Calculated properties

Ca3Co2O5 in Pmn21 by r2SCAN+U -> E_form -2.4 eV per atom
monoclinic SrVF4 in C2/c by r2SCAN+U -> E_form -3.6 eV per atom
hexagonal La3RhIrPdSn3 in P-6 by r2SCAN -> E_form -1.0 eV per atom
tetragonal Nb2NiPd in P4/mmm by r2SCAN -> E_form -0.2 eV per atom
orthorhombic Sr3Pt3Ga8 in Immm by r2SCAN -> E_form -0.7 eV per atom
tetragonal BeCd2HgTe4 in I-42m by HSE06 -> E_form -0.5 eV per atom
monoclinic NaAgSb2 in P21/m by r2SCAN+rVV10 -> E_form -0.2 eV per atom
LiNi6Si6 in P6/mmm by r2SCAN -> E_form -0.5 eV per atom
orthorhombic Ba3Cu(PF6)8 in Amm2 by HSE06+D3 -> E_form -2.9 eV per atom
monoclinic RuIrSe4 in P2/m by r2SCAN+rVV10 -> E_form -0.4 eV per atom
Cu24Ge7Se in Imm2 by r2SCAN -> E_form 0.0 eV per atom
monoclinic Tl2PuO2F4 in C2/m by r2SCAN -> E_form -2.6 eV per atom
rhombohedral AgCrTe2 in R-3m by MACE-MPA-0 (machine-learned potential) -> E_form -0.1 eV per atom
trigonal CuGaP2Se6 in P-31c by OFR2 (remark: doubtful: it includes the strain energy of another functional's geometry) -> E_form -0.2 eV per atom
monoclinic Sr6Ag2S in P21/c by r2SCAN -> E_form -0.6 eV per atom
rhombohedral MnCo3Si4 in R3 by r2SCAN -> E_form -0.4 eV per atom
tetragonal CrHfCN in I-4m2, 1 + 1 superlattice by PBEsol -> E_form -0.8 eV per atom
trigonal Si3GeSn2 in P3m1 by r2SCAN -> E_form 0.2 eV per atom
tetragonal VNi6Si in P4/mmm by r2SCAN -> E_form -0.3 eV per atom
cubic LiAu2Sn in Fm-3m by PET-OMat-S (machine-learned potential) -> E_form -0.4 eV per atom
C2H6AuO2PS2 in P-1 by r2SCAN+rVV10 -> E_form -0.5 eV per atom
monoclinic LaFeC in C2/m by r2SCAN -> E_form -0.1 eV per atom
tetragonal Be2SnSiP4 in I-4 by HSE06 -> E_form -0.4 eV per atom
orthorhombic MoO3 (molybdic anhydride) in Cmcm by r2SCAN+rVV10 -> E_form -2.0 eV per atom [measured: MoO3 (Pnma): formation enthalpy = -744.5 kJ/mol (powder, combustion calorimetry)]
Ta2Fe5SiB2 in P4/mbm by r2SCAN -> E_form -0.4 eV per atom
tetragonal NaPuCl4 in P4/mmm by r2SCAN+U -> E_form -2.3 eV per atom
5H-BaVO3 by r2SCAN -> E_form -2.9 eV per atom